Calculated properties

Na2S2O8 (space group P-1), electrons as charge carriers by HSE06 + SOC (remark: The electrons are so heavy that they may hop rather than move in bands, which the calculation assumes) => Seebeck coefficient (1e+18 cm⁻³ doping, 300 K) -751 μV K⁻¹, Seebeck coefficient (1e+19 cm⁻³ doping, 300 K) -553 μV K⁻¹, Seebeck coefficient (1e+20 cm⁻³ doping, 300 K) -355 μV K⁻¹, Seebeck coefficient (1e+21 cm⁻³ doping, 300 K) -160 μV K⁻¹
MgVN2 (space group R-3m) by r²SCAN+D3(BJ)-ATM => calculated bandgap energy 0.0 eV
Ag2GeSTe2 (space group Cmc2_1), +1.6% strain along the [100] axis, no transverse cell relaxation by hybrid DFT (HSE06) => calculated bandgap energy 0.7 eV
Sc3ZrFe (space group Pnma) by DFT (r2SCAN) => 3d-projected electron count per Sc site in the occupied bands 1.9, barycentre of the filled part of the Sc 3d band referenced to the Fermi energy -1.33 eV, 4d-projected electron count per Zr site in the occupied bands 3.2, barycentre of the filled part of the Zr 4d band referenced to the Fermi energy -1.35 eV, 3d-projected electron count per Fe site in the occupied bands 7.0, barycentre of the filled part of the Fe 3d band referenced to the Fermi energy -1.55 eV
C12H16O2 (space group P21/c) by r²SCAN+rVV10 => ΔE_hull 150 meV atom⁻¹, cohesive energy Ec 4.71 eV/atom, crystallographic density Dx 1.38 g cm⁻³
InAs0.1875P0.8125/In0.8125Al0.1875P on InAs0.1875P0.8125(110) by HSE06 + SOC => CBO (second layer − the first layer) 0.218 eV, VBO (first layer − the second layer) 0.124 eV, calculated energy gap of the first layer 1.16 eV, calculated energy gap of the second layer 1.50 eV
Ag3Te2Se4 (space group C2/m) by r²SCAN+rVV10 => 4p-projected electron count per Se site in the occupied bands 4.6, barycentre of the filled part of the Se 4p band referenced to the Fermi energy -2.96 eV
NiO (space group Fm-3m), u: 11.0, double counting: following, bands: r2scan, kelvin: 600 by r²SCAN+DMFT at 600 K with U = 11 eV, paramagnetic => band gap of the paramagnetic state from DMFT 5.3 eV, largest persistent on-site moment along one axis in the paramagnetic DMFT solution 1.90 μ_B, max. local √⟨m_z²⟩ (DMFT) 1.93 μ_B [measured: NiO (rock salt, Fm-3m): band gap 3.7 eV]
Tm5S7 (space group C2/m) by DFT (r2SCAN) => dip position in the reflection spectrum 580 nm, reflectance R(λ_dip) 14 %
SnZn2Ba2As4 (space group C2/m) by r²SCAN+rVV10 => elastic tensor component C46 12.3 GPa
hexagonal NiSrO3 (space group P6_3/mmc), electrons as charge carriers by r²SCAN+U + SOC => (S²σ/τ)_max at room temperature 25 ×10¹⁰ W/(m K² s), (S²σ/τ)_max at T = 600 K 42 ×10¹⁰ W/(m K² s), (S²σ/τ)_max at T = 900 K 46 ×10¹⁰ W/(m K² s)
Pd3Te2 (space group Ibam) by DFT (r2SCAN) => calculated E_gap with SO coupling 0.00 eV
GaAgCl3Br (space group P1), -1% strain applied along the [100] axis by hybrid DFT (HSE06) => volume per atom 33 Å³ per atom
VPuKCl6 (space group P-31c) by r²SCAN+U+rVV10 => magnitude of the Pu spin magnetic moment with spin-orbit coupling 4.57 μ_B, magnitude of the V spin magnetic moment with spin-orbit coupling 2.49 μ_B, net μ_spin (SOC) 7.85 μB per formula unit
MnN (space group R-3c) by DFT (r2SCAN) => formation energy per atom -0.4 eV/atom
cubic GaN (100)/Ca4P2O (001) by r²SCAN+rVV10 => interfacial work of separation 3.25 J/m^2, minimum distance across the interface d_min 2.24 Å, potential step due to the interface dipole 0.27 eV
Cu3Au-type Pt3Ti, substitutional In impurity at the Ti site (InTi), substituted fraction x = 1/8 by hybrid DFT (HSE06) (remark: doubtful) => ΔE_sub 1.2 eV
CaMg2SbAs (space group P3m1), at 600 K by r²SCAN+rVV10 => median mean free path Λ of thermal energy carriers 17 nm, median heat-carrier speed 2.5 km s⁻¹, median phonon lifetime (heat-carrying modes) 5.8 ps
Pd3NiTiHf2As4 (space group Pm) by DFT (r2SCAN) => 5d-projected electron count per Hf site in the occupied bands 3.0, barycentre of the filled part of the Hf 5d band referenced to the Fermi energy -3.27 eV, 3d-projected electron count per Ti site in the occupied bands 2.9, barycentre of the filled part of the Ti 3d band referenced to the Fermi energy -2.25 eV, 3d-projected electron count per Ni site in the occupied bands 8.9, barycentre of the filled part of the Ni 3d band referenced to the Fermi energy -2.11 eV
CaB4S7 (space group Pmn2_1), native Ca interstitial (Ca_i) by r²SCAN with HSE06 band edges => E_ZPL (hole capture, initial charge +1) 2.81 eV, lattice reorganization energy λ (h⁺ capture, initial q = +1) 0.20 eV, average phonon energy for hole capture in charge state +1 44 meV, Huang–Rhys factor (lower bound) for hole capture in the +1 charge state 4.6, classical energy barrier for hole capture by multiphonon emission at charge +1 8.44 eV, Eem (radiative h⁺ capture, initial charge +1) 2.61 eV
GaSiTe (space group R-3m) by QSGW with the vertex => quasiparticle band gap from QSGW including vertex corrections 1.56 eV, vertex-corrected QSGW direct band gap 2.03 eV
Sn3CoY2 (space group Cm) by DFT (r2SCAN) => density of states at the Fermi level with spin-orbit coupling 0.51 per eV per atom
Sn2NbTeS3Se2 (space group Cm) by HSE06+D3(BJ) (remark: doubtful: it includes the strain energy of another functional's geometry) => mixing energy relative to NbSn2S4Se2 and NbSn2Te4Se2 in the C2/m structure -0.799 meV atom⁻¹
Fe2NbC2 (space group P-3m1) by DFT (r2SCAN) => crystallographic density Dx 7.51 g cm⁻³, energy relative to the most stable decomposition products 208 meV atom⁻¹, cohesive energy Ec 6.25 eV/atom, D(EF) 0.50 per eV per atom
LiAlN4H8 (space group P2_1/c), Al on the Li site (AlLi), host decomposition products as atomic reservoirs by r²SCAN+rVV10 with HSE06 band edges (remark: further charges may be stable) => formation energy with the Fermi level at midgap 1.92 eV
hexagonal VSi2 by DFT (r2SCAN) => d(log moment)/d(log volume) 6.20, bulk modulus 187 GPa [measured: bulk modulus 167.2 GPa (single crystal, Hill average of measured single-crystal elastic constants)]
Pd2Pt3 (space group I4/mmm) by hybrid DFT (HSE06) => calculated bandgap energy 0.0 eV
Th5GeSb4 (space group I4/m) by r²SCAN+rVV10 => 6d-projected electron count per Th site in the occupied bands 2.7, 5f-projected electron count per Th site in the occupied bands 0.5, barycentre of the filled part of the Th 5f band referenced to the Fermi energy -1.66 eV, 4s-projected electron count per Ge site in the occupied bands 1.3, barycentre of the filled part of the Ge 4s band referenced to the Fermi energy -8.20 eV, 4p-projected electron count per Ge site in the occupied bands 3.0
NaFeO2 (space group P41212) by r²SCAN+U => incompressibility 72 GPa
ZnCdMgO3 (space group P3m1) by PBEsol+D3 (remark: without LO-TO splitting) => highest optical phonon frequency at Γ 593 cm⁻¹
MgFePd6 (space group P4/mmm), +1% biaxial strain in the (001) plane by DFT (r2SCAN) => net magnetization 0.6 μ_B/atom
V2Mn2CaNa2SiO12 (space group I4_1/acd) by DFT (r2SCAN) => crystallographic density Dx 3.80 g cm⁻³, energy relative to the most stable decomposition products 5 meV atom⁻¹, cohesive energy Ec 5.54 eV/atom